{"compound": "Tl2U3O8(IO3)4", "space_group": "P-1, triclinic", "method": "r2SCAN shifted to the HSE06 gap", "refractive index at 589 nm (nearly perpendicular to the ab plane)": 1.94, "refractive index at 589 nm (at 24° from a)": 2.07, "refractive index at 589 nm (at 26° from b)": 2.10}
{"compound": "Y2ZrSe5", "space_group": "Pnma, orthorhombic", "method": "r2SCAN shifted to the HSE06 gap", "refractive index at 589 nm (along a)": 3.43, "refractive index at 589 nm (along b)": 3.58, "refractive index at 589 nm (along c)": 3.41}
{"compound": "Rb2PdI2Cl4", "space_group": "I4/mmm", "method": "r2SCAN+rVV10 shifted to the HSE06 gap", "refractive index at 589 nm (across c)": 2.22, "refractive index at 589 nm (along c)": 2.24}
{"compound": "Co2O3F", "space_group": "Cmce, orthorhombic", "method": "r2SCAN+U shifted to the HSE06 gap", "refractive index at 589 nm (along a)": 4.06, "refractive index at 589 nm (along b)": 4.06, "refractive index at 589 nm (along c)": 3.94}
{"compound": "C11H9N5S", "space_group": "P-1, triclinic", "method": "r2SCAN+rVV10 shifted to the HSE06 gap", "refractive index at 589 nm (at 6° from a)": 1.58, "refractive index at 589 nm (at 39° from b)": 2.01, "refractive index at 589 nm (at 35° from c)": 2.46}
{"compound": "COS", "space_group": "R3m, rhombohedral", "method": "r2SCAN+rVV10 shifted to the HSE06 gap", "refractive index at 589 nm (across c)": 1.52, "refractive index at 589 nm (along c)": 2.26, "measured": "COS (R3m): refractive index = 1.574 (film, at 670 nm, 50 K, two-angle laser interferometry)"}
{"compound": "Tl2CdCl2F2", "space_group": "I4/mmm, tetragonal", "method": "r2SCAN shifted to the HSE06 gap", "refractive index at 589 nm (across c)": 2.01, "refractive index at 589 nm (along c)": 2.00}
{"compound": "YP5O14", "space_group": "P1, triclinic", "method": "r2SCAN shifted to the HSE06 gap", "refractive index at 589 nm (at 51° from c)": 1.60, "refractive index at 589 nm (at 42° from c)": 1.61, "refractive index at 589 nm (at 30° from a)": 1.62}
{"compound": "Sr2CeMnO6", "space_group": "P21/c, monoclinic", "method": "r2SCAN+U shifted to the HSE06 gap", "refractive index at 589 nm (along b)": 2.33, "refractive index at 589 nm (at 9° from c)": 2.33, "refractive index at 589 nm (nearly perpendicular to the bc plane)": 2.34}
{"compound": "AuHI", "space_group": "Fmmm", "method": "r2SCAN+rVV10 shifted to the HSE06 gap", "refractive index at 589 nm (along a)": 3.37, "refractive index at 589 nm (along b)": 2.27, "refractive index at 589 nm (along c)": 2.78}
{"compound": "BaSrPuN3", "space_group": "C2/c, monoclinic", "method": "r2SCAN shifted to the HSE06 gap", "refractive index at 589 nm (nearly perpendicular to the ab plane)": 2.54, "refractive index at 589 nm (at 8° from a)": 2.63, "refractive index at 589 nm (along b)": 2.77}
{"compound": "NaMg2AlS4", "space_group": "I-42m, tetragonal", "method": "r2SCAN shifted to the HSE06 gap", "refractive index at 589 nm (across c)": 2.02, "refractive index at 589 nm (along c)": 2.03}
{"compound": "Na2AgTiF8", "space_group": "Cmmm", "method": "r2SCAN shifted to the HSE06 gap", "refractive index at 589 nm (along a)": 1.74, "refractive index at 589 nm (along b)": 1.49, "refractive index at 589 nm (along c)": 1.63}
{"compound": "KLaTeS", "space_group": "R3m, rhombohedral", "method": "r2SCAN+rVV10 shifted to the HSE06 gap", "refractive index at 589 nm (across c)": 2.61, "refractive index at 589 nm (along c)": 2.39}
{"compound": "TmSeF", "space_group": "Pnma, orthorhombic", "method": "r2SCAN shifted to the HSE06 gap", "refractive index at 589 nm (along a)": 2.42, "refractive index at 589 nm (along b)": 2.17, "refractive index at 589 nm (along c)": 2.22}
{"compound": "CsCuGaF6", "space_group": "Imma, orthorhombic", "method": "r2SCAN shifted to the HSE06 gap", "refractive index at 589 nm (along a)": 1.50, "refractive index at 589 nm (along b)": 1.45, "refractive index at 589 nm (along c)": 1.46}